{"formula": "Ba2CuO3", "sg": "Immm", "case": "Cu 2p core level, reference: copper, in space group 225", "xc": "r²SCAN", "remark": "Divalent Cu's line probably comes out about 2 eV too low, so even the shift's sign may be wrong", "initial-state core-level shift [eV]": 0.12}
{"formula": "TlHCO2 (thallous formate)", "sg": "No. 52", "case": "electrons as charge carriers", "xc": "HSE06 + SOC", "max. power factor/τ (T = 300 K) [×10¹⁰ W/(m K² s)]": 5.8, "max. power factor/τ (T = 600 K) [×10¹⁰ W/(m K² s)]": 18, "max. power factor/τ (T = 900 K) [×10¹⁰ W/(m K² s)]": 28}
{"formula": "Hf3Ge2", "sg": "P4/mbm", "xc": "r²SCAN", "DOS at the Fermi level [per eV per atom]": 0.60}
{"formula": "Sn6Si3Ge", "sg": "R3m", "case": "at 1.5 GPa", "xc": "PET-OMAD-S (machine-learned potential)", "frequency of the lowest Γ-point optical mode (negative values denote imaginary frequencies) [1/cm]": 22.05}
{"formula": "CaGe(BO3)2", "sg": "R-3", "case": "Sb on Ge's site", "xc": "HSE06", "trap level Et − Ev (+/-) [eV]": 4.48, "trap depth Ec − Et (+/-) [eV]": 2.22}
{"formula": "Gd2S3-type scandium sesquioxide", "xc": "r²SCAN", "shear elastic modulus [GPa]": 82, "Young modulus [GPa]": 213, "observed": "Sc2O3 (Ia-3): shear modulus = 90.52 GPa (sonic resonance), Young's modulus = 228 GPa (polycrystal, 99.8% dense, ultrasonic pulse-echo)"}
{"formula": "MoPt3Si4", "sg": "No. 62", "case": "dilute Sc impurity", "xc": "r²SCAN", "ΔH_sol(Sc) [eV]": -0.92, "scandium solution energy E_sol at saturation [eV]": 1.74, "Sc solute misfit volume ΔV [Å³]": 6.6}
{"formula": "Sc2STe2", "sg": "Cm", "xc": "r²SCAN+D3(BJ)", "formation energy from the elements [eV/atom]": -1.49}
{"formula": "K2YGaCl6", "sg": "No. 146", "xc": "r²SCAN+rVV10", "Y–Cl nearest-neighbor distance [angstrom]": 2.63, "Ga–Cl nearest-neighbor distance [angstrom]": 2.89, "K–Cl nearest-neighbor distance [angstrom]": 3.08}
{"formula": "MgCu4Sn", "sg": "No. 216", "xc": "r²SCAN", "N(EF) with SOC [per eV per atom]": 0.14}
{"formula": "YFe10Ge2", "sg": "No. 139", "xc": "r²SCAN", "density ρ [g cm⁻³]": 7.45, "decomposition energy ΔEd (compound minus competing phases) [meV atom⁻¹]": 52, "E_coh [eV/atom]": 4.64, "DOS(EF) [per eV per atom]": 0.66}
{"formula": "Ba2Ni2Ga", "sg": "R-3m", "xc": "r²SCAN+rVV10", "magnetization [T]": 0.079, "spin polarization at the Fermi level [%]": 1}
{"formula": "Sr2YHfO6", "sg": "No. 14", "xc": "r²SCAN", "Vzz(Hf) [×10²¹ V/m²]": 4.06, "quadrupole asymmetry parameter for hafnium": 0.27, "Hf quadrupolar coupling magnitude [MHz]": 331, "highest ν_NQR(Hf) [MHz]": 70.3}
{"formula": "Na6O(PO4)Br", "sg": "No. 216", "xc": "r²SCAN", "P–O nearest-neighbor distance [angstrom]": 1.55, "Na–O nearest-neighbor distance [angstrom]": 2.21, "Na–Br nearest-neighbor distance [angstrom]": 3.32}
{"formula": "OsRh36Sn23", "sg": "No. 146", "xc": "r²SCAN", "bulk elastic modulus [GPa]": 162}
{"formula": "Ba2Pd6CuSi", "sg": "C2/m", "xc": "r²SCAN", "remark": "metallic, and in good metals electrons carry most of the heat", "K/μ": 2.90, "longitudinal speed of sound [km/s]": 3.88, "transverse sound velocity [km/s]": 1.88, "average speed of sound [km/s]": 2.12, "characteristic Debye temperature Θ [K]": 229, "κ_min [W m⁻¹ K⁻¹]": 0.56}
{"formula": "NbMnNiIr", "sg": "Pmmm", "xc": "r²SCAN", "CIE 1976 lightness": 83, "CIELAB a*": 0.00, "CIELAB yellow-blue coordinate b*": 0.00, "colour coordinate C* (CIELAB)": 0.00}
{"formula": "Ba2Cu6GaAl", "sg": "No. 166", "xc": "r²SCAN", "real part of the relative permittivity at 633 nm": -10, "dielectric loss factor ε″ at 633 nm wavelength": 13}
{"formula": "SrGa4O7", "sg": "C2/c", "case": "Ga 2p3/2 core level", "xc": "HSE06", "binding energy relative to the valence band maximum [eV]": 1111.98}
{"formula": "ZnBeS2", "sg": "I-42d", "case": "temperature: 300", "xc": "Boltzmann equation in PET-MAD, on a structure that the potential relaxed and DFT didn't", "isotropic average of the lattice thermal conductivity κl at 300 K from MLP-based BTE calculations [W m⁻¹ K⁻¹]": 19.41, "largest principal value of the lattice thermal conductivity tensor at 300 K (machine learning interatomic potential, phonon BTE) [W m⁻¹ K⁻¹]": 19.87, "smallest eigenvalue of κ_lat (ML potential, phonon BTE, T = 300 K) [W m⁻¹ K⁻¹]": 18.49, "lattice thermal conductivity anisotropy ratio κ_max/κ_min at 300 K (BTE, machine-learned potential)": 1.07, "mean phonon thermal conductivity κph at 300 K for isotopically pure material (Boltzmann transport, machine-learned force field) [W m⁻¹ K⁻¹]": 20.62, "average fractional linewidth Γ/ω at T = 300 K from the phonon BTE with an ML potential [%]": 0.59}
{"formula": "Ti(SO4)2 (titanium(IV) sulphate)", "sg": "No. 12", "xc": "r²SCAN+rVV10", "n-type DOS effective mass [m₀]": 9.0, "conduction band effective density of states Nc at 300 K [per cm³]": 6.8e+20, "E_CB2 − E_CB1 [eV]": 0.19, "mh [m₀]": 9.0, "valence-band density-of-states effective mass [m₀]": 8.2, "effective valence band density of states (300 K) [per cm³]": 5.9e+20}
{"formula": "IrF4 (iridium(IV) fluoride)", "sg": "No. 43", "xc": "r²SCAN", "atomic volume [Å3/atom]": 12.8}
{"formula": "ScSbTe3", "sg": "No. 160", "case": "temperature: 300", "xc": "HSE06+D3", "remark": "k-mesh untested", "largest principal value of the lattice thermal conductivity tensor at 300 K (HSE06, phonon BTE) [W m⁻¹ K⁻¹]": 4.28, "Tr(κL)/3 of the isotope-pure crystal at 300 K from the phonon Boltzmann equation with HSE06 [W m⁻¹ K⁻¹]": 3.65, "lattice thermal conductivity κa at 300 K (Boltzmann transport, HSE06 hybrid functional) [W m⁻¹ K⁻¹]": 4.28, "lattice thermal conductivity along the b axis at 300 K from the Boltzmann transport equation with HSE06 [W m⁻¹ K⁻¹]": 4.28, "lattice thermal cond. κ_latt ∥ c (T = 300 K, HSE06, Boltzmann eq.) [W m⁻¹ K⁻¹]": 2.18}
{"formula": "TaMoPt2", "sg": "No. 47", "xc": "PBEsol", "room-temperature resistivity [μΩ cm]": 23.9}
{"formula": "C9H13N5S2", "sg": "No. 2", "xc": "r²SCAN+rVV10", "formation energy from the elements [eV/atom]": -0.10}
{"formula": "Fm-3m LiBr(100) on Fm-3m MgSe(100), fit 2", "xc": "r²SCAN+rVV10", "work of separation W_sep [J m-2]": 0.228, "shortest interfacial contact distance [angstrom]": 3.08, "potential step due to the interface dipole [eV]": 0.00300}
{"formula": "Cs3Rb2NpF9", "sg": "No. 164", "xc": "r²SCAN+U", "spin splitting between the valence band edges [eV]": 1.05, "E_CBM(opposite spin) − E_CBM [eV]": 0.24}
{"formula": "Ba3PbTe4", "sg": "No. 47", "xc": "r²SCAN shifted to the HSE06 gap + SOC", "a-axis refractive index at 589 nm": 3.51, "refractive index n along [010] at λ = 589 nm": 4.05, "real part of the refractive index for E ∥ c at 589 nm": 3.33}
{"formula": "NiRh3", "sg": "No. 123", "xc": "r²SCAN", "atomic volume [Å3/atom]": 13.1}
{"formula": "MnAu2", "sg": "No. 139", "xc": "r²SCAN", "Mn-projected ⟨ωph⟩ [1/cm]": 169, "Au-projected ⟨ωph⟩ [1/cm]": 87}
{"formula": "CoPtGe2", "sg": "No. 26", "xc": "r²SCAN", "Co–Ge nearest-neighbor distance [angstrom]": 2.34, "Pt–Ge nearest-neighbor distance [angstrom]": 2.44}
{"formula": "hexagonal boron nitride", "case": "missing boron atom neighboring a carbon-on-boron substitution", "xc": "PBE0", "remark": "v_B can rearrange into a lower defect", "association energy for C_{B}⁺ + V_{B}⁻ ⇌ (C_{B}-V_{B})⁰ (energy cost of separating the pair) [eV]": 1.67, "association energy for C_{B}⁰ + V_{B}⁻ ⇌ (C_{B}-V_{B})⁻ (energy cost of separating the pair) [eV]": 2.69, "association energy for C_{B}⁰ + V_{B}²⁻ ⇌ (C_{B}-V_{B})²⁻ (energy cost of separating the pair) [eV]": 2.56}